Calculated properties

When La2PtSi2 [C2/m] is calculated with DFT-r2SCAN, the nearest neighbours (Si–Si) is 2.40 Å, the nearest neighbours (Pt–Si) is 2.48 Å, the nearest neighbours (La–Pt) is 3.07 Å and the nearest neighbours (La–Si) is 3.09 Å. When Au1 In1 Sc2 [P4/mmm, tetragonal] (under 1 GPa) is calculated with HSE03, the volume is 21 Å³ per atom. We ran DFT-r2SCAN on Ga3 Mn1 Pt4 Sr2 [P-4m2, tetragonal] and found that its sizes of spin moments (with spin-orbit coupling, Mn) is 4.01 μB. We ran r2SCAN0 on marcasite FeTe2 (at the r²SCAN equilibrium geometry) and found that its calculated band gap is 1.9 eV. As measured, it has a band gap of 0.35 eV (electrical transport). When Au3 Ga4 Pt1 Sr2 [P-4m2, tetragonal] is calculated with DFT-r2SCAN, the plasma frequency is 5.03 eV, the rms Fermi velocity is 6.76 ×10⁵ m/s, the resistivity times mean free path is 13.9 ×10⁻¹⁶ Ω m², the lowest plasma frequency is 3.33 eV, the highest plasma frequency is 5.69 eV and the resistivity times mean free path along best axis is 10.6 ×10⁻¹⁶ Ω m². We ran DFT-HSE06 on BaSn(PO4)2 [C2/m] and found that its net magnetic moment is 0.0 μB per atom. When Ga3 Ni5 Sn2 [Cmcm, orthorhombic] is calculated with DFT-r2SCAN (remark: metallic, and in good metals electrons carry most of the heat), the bulk over shear modulus is 2.11, the longitudinal sound speed is 5.23 km/s, the transverse sound speed is 2.82 km/s, the mean sound speed is 3.15 km/s, the Debye temperature is 388 K and the minimum lattice thermal conductivity is 1.0 W/(m K). When Heusler TiNi2Ga is calculated with LDA+SOC, the density of states within about 0.2 eV of the Fermi level is 0.834 states/eV per atom and the mean Fermi velocity is 2.823 10⁵ m/s.